DFT results

cubic magnesium dioxide, under uniaxial strain of +3% in the [001] direction, other dimensions fixed / MACE-MPA-0 (machine-learned potential) / lowest optical phonon at the zone centre (negative if imaginary) 180.8 cm⁻¹
Cl2 Cs2 F4 Ti1 [C2/m, monoclinic], under 3 GPa pressure / PET-OMat-S (machine-learned potential) / lowest optical phonon at the zone centre (negative if imaginary) 45.38 cm⁻¹
Al1 In1 S1 Se1 [Pm, monoclinic] / rVV10 / lowest optical phonon at the zone centre (negative if imaginary) 47.75 cm⁻¹
La2 Ru2 Zn1 [Immm, orthorhombic] / PET-OMat-S (machine-learned potential) / lowest optical phonon at the zone centre (negative if imaginary) 22.37 cm⁻¹
vanadium aluminium carbide [R3m, rhombohedral] / PBEsol / lowest optical phonon at the zone centre (negative if imaginary) 186.5 cm⁻¹ / resistivity from phonons at 300 K (in the basal plane) 11.97 μΩ cm / resistivity from phonons at 300 K (along c) 54.77 μΩ cm / electron-phonon coupling constant λ 0.265 / electrons' mean free path at 300 K 8.132 nm [measured: V2AlC (211 MAX phase, P63/mmc): resistivity 25 μΩ cm (300 K); V2AlC (P63/mmc): resistivity 26 μΩ cm (295 K)]
Ca4 I2 S1 Te1 [P2/m, monoclinic] / PET-OMat-S (machine-learned potential) / lowest optical phonon at the zone centre (negative if imaginary) 54.99 cm⁻¹
Cd1 Se4 Te1 Zn4 [R3m, rhombohedral], under 0.5 GPa pressure / PBEsol / lowest optical phonon at the zone centre (negative if imaginary) 23.96 cm⁻¹
Al1 O6 Sc1 Y2 [R-3, rhombohedral], -0.8% strain applied along the [0001] axis / SevenNet-l3i5 (machine-learned potential) / lowest optical phonon at the zone centre (negative if imaginary) 105.5 cm⁻¹